Calculated properties

According to PET-MAD-S 1.6 (machine-learned potential), scandium(III) sulfide (Sc2S3) [Fddd] has a volume of 21.4 Å³ per atom.
At the DFT-r2SCAN level, SrCuScS3 [Cmcm] shows a volume of 20.1 Å³ per atom.
At the DFT-r2SCAN level, Ta3NbNi2 [Cmmm] shows a volume of 15.5 Å³ per atom.
At the SevenNet-0 (machine-learned potential) level, Y2TiInN [P4/mmm] shows a volume of 20.1 Å³ per atom.
According to DFT-r2SCAN, Na2SiS3 [P21/c] has a volume of 22.6 Å³ per atom.
At the DFT-r2SCAN level, Pd2CuAl [P4/mmm] shows a volume of 13.6 Å³ per atom.
At the DFT-r2SCAN level, Ra2GdOsO6 [Fm-3m] shows a volume of 15.4 Å³ per atom.
At the DFT-PBEsol level, Hf3Ni2Ga [P4/mmm] shows a volume of 16.2 Å³ per atom.
At the r²SCAN+rVV10 level, C14H10Br3N5O4 [P-1] shows a volume of 12.0 Å³ per atom.
At the PET-MAD-S 1.6 (machine-learned potential) level, RbSc2F7 [Cmmm] shows a volume of 14.3 Å³ per atom.
According to DFT-HSE06, Sr3GeO5 [P-43m] has a volume of 16.6 Å³ per atom.
According to DFT-PBEsol, CaTiN2O8 [P-3] has a volume of 10.1 Å³ per atom.
According to r²SCAN+rVV10, K2MgU2Se6 [C2/m] has a volume of 30.5 Å³ per atom.
According to DFT-HSE06, SrGeOSe2 [P212121] has a volume of 25.4 Å³ per atom.
According to DFT-PBEsol, V3Zn6Al2Ga [C2/m] (at 4 gigapascals) has a volume of 13.2 Å³ per atom.
According to EAM (force field), L12 AgCu3 [Pm-3m] has a volume of 13.5 Å³ per atom.
According to DFT-r2SCAN, a random substitutional alloy of Ni3Si0.5Ga0.5 [Pm-3m] has a volume of 10.7 Å³ per atom.
At the DFT-PBEsol level, Si4C3Ge [Pm] shows a volume of 12.3 Å³ per atom.
At the DFT-r2SCAN level, LiCaCuSiS4 [I-4] shows a volume of 19.3 Å³ per atom.
According to DFT-r2SCAN, MnNb3S6 [P6322] has a volume of 18.4 Å³ per atom.
According to DFT-HSE06, LiYTe2 [P4/mmm] has a volume of 28.4 Å³ per atom.
At the r²SCAN+rVV10 level, Bi2ZnZrO6 [R3] shows a volume of 13.5 Å³ per atom.
Experiment gives Y2(SO4)3 (Pbcn) a volume of 15.91 Å³/atom (diffraction). At the DFT-r2SCAN level, yttrium sulfate (Y2(SO4)3) [Pbcn] shows a volume of 16.3 Å³ per atom.
At the DFT-r2SCAN level, La2Ni3Al5 [Cmc21] shows a volume of 17.9 Å³ per atom.
When GaNbO4 (C2) is measured, the volume is 12.59 Å³/atom (diffraction). At the SevenNet-l3i5 (machine-learned potential) level, gallium niobate (GaNbO4) [C2/m] shows a volume of 13.0 Å³ per atom.
At the DFT-r2SCAN level, PrNi12B6 [Cmc21] shows a volume of 10.1 Å³ per atom.
At the DFT-r2SCAN level, Mg2CoRuSb2 [Ibam] shows a volume of 18.9 Å³ per atom.
According to r²SCAN+rVV10, Cs3HoSc2Te6 [C2/m] has a volume of 36.4 Å³ per atom.
Experiment gives K3MnO3 (P21/c) a volume of 18.13 Å³/atom (diffraction). According to r²SCAN+U, K3MnO3 [P21/c] has a volume of 18.1 Å³ per atom.
According to DFT-r2SCAN, IrSbSe [P21/c] has a volume of 20.9 Å³ per atom.
According to DFT-r2SCAN, a random substitutional alloy of NixFe1−xAl (x = 0.5) [Pm-3m] has a volume of 12.0 Å³ per atom.
According to DFT-r2SCAN, La5YN4 [C2/m] has a volume of 21.7 Å³ per atom.